LiYF4 (I41/a): calculated and measured properties

### C11
| source | value | notes |
|---|---|---|
| r2SCANh | 127 GPa | calculated |
| r2SCAN | 126 GPa | calculated |
| B3LYP | 123 GPa | calculated |
| PBE0 | 125 GPa | calculated |
| SCAN | 128 GPa | calculated |
| PBE | 117 GPa | calculated |
| revPBE | 109 GPa | calculated |
| r2SCAN0 | 130 GPa | calculated |
| HSE06 | 125 GPa | calculated |
| vdW-DF2 | 118 GPa | calculated |
| vdW-DF-cx | 111 GPa | calculated |
| r2SCAN+D3 | 129 GPa | calculated |
| LDA | 135 GPa | calculated |
| PBEsol | 122 GPa | calculated |
| measured | 121 GPa | single crystal |

### Shear modulus
| source | value | notes |
|---|---|---|
| LDA | 33.6 GPa | calculated |
| PBEsol | 32.6 GPa | calculated |
| B3LYP | 35.9 GPa | calculated |
| r2SCAN | 34 GPa | calculated |
| HSE06 | 35.5 GPa | calculated |
| BLYP | 33.1 GPa | calculated |
| r2SCAN0 | 35.8 GPa | calculated |
| rev-vdW-DF2 | 32.6 GPa | calculated |
| rVV10 | 33.4 GPa | calculated |
| revPBE+D3 | 32.1 GPa | calculated |
| r2SCAN+D4 | 33.8 GPa | calculated |
| HSE06+D3 | 35.5 GPa | calculated |
| PBE0 | 35.5 GPa | calculated |
| PBE | 32.6 GPa | calculated |
| measured | 32 GPa | - |
| measured | 35 GPa | Voigt average of ultrasonic elastic constants |

### Poisson's ratio
| source | value | notes |
|---|---|---|
| SCAN | 0.327 | calculated |
| rVV10 | 0.325 | calculated |
| vdW-DF3-opt2 | 0.334 | calculated |
| PBEsol | 0.329 | calculated |
| r2SCAN+D3 | 0.334 | calculated |
| HSE06+D3 | 0.326 | calculated |
| PBE0 | 0.316 | calculated |
| HSE06 | 0.316 | calculated |
| vdW-DF2 | 0.313 | calculated |
| vdW-DF-cx | 0.356 | calculated |
| PBE | 0.316 | calculated |
| revPBE | 0.307 | calculated |
| LDA | 0.344 | calculated |
| r2SCAN | 0.33 | calculated |
| measured | 0.33 | laser rod material |